Task: estimate the HSE06 hybrid DFT result for Co8Ni2Pt [C2/m] (remark: doubtful: the cells may be in different spin or electronic states, so their differences needn't come from the stated change).
Answer: largest spin moment on one atom 2.190 μB

Task: estimate the LAK result for HgMn6S7 [I-4m2].
Answer: largest spin moment on one atom 4.491 μB

Task: estimate the HSE06 hybrid DFT result for Tm2O2Se [P-3m1].
Answer: largest spin moment on one atom 1.976 μB

Q: What does DFT-LDA give for USn3 [P4/mmm] ((110) plane strained biaxially by +4.5%) (remark: doubtful: the result may have an error that comes from the set-up or the analysis)?
A: The largest spin moment on one atom is 1.792 μB.

Task: estimate the LAK result for CaFeSi2O6 hedenbergite (magnetic ordering: ferromagnetic).
Answer: largest spin moment on one atom 3.696 μB

Q: What does rev-vdW-DF2+U give for FePO4 [I4_1/a] (under 6 GPa pressure)?
A: The largest spin moment on one atom is 4.307 μB.
When FePO4 (Pnma) is measured, the ordered moment is 4.15 μB (for Fe, at 2 K, by neutron diffraction, on a powder).

Task: estimate the mBJ result for Cs2NaMnH6 [P-3m1].
Answer: largest spin moment on one atom 1.840 μB

Task: estimate the r2SCAN+rVV10 result for CaIrO3-type NaCoF3.
Answer: largest spin moment on one atom 2.680 μB
Experiment gives NaCoF3 (Pnma) an ordered moment of 3.4 μB (for Co, 4.2 K).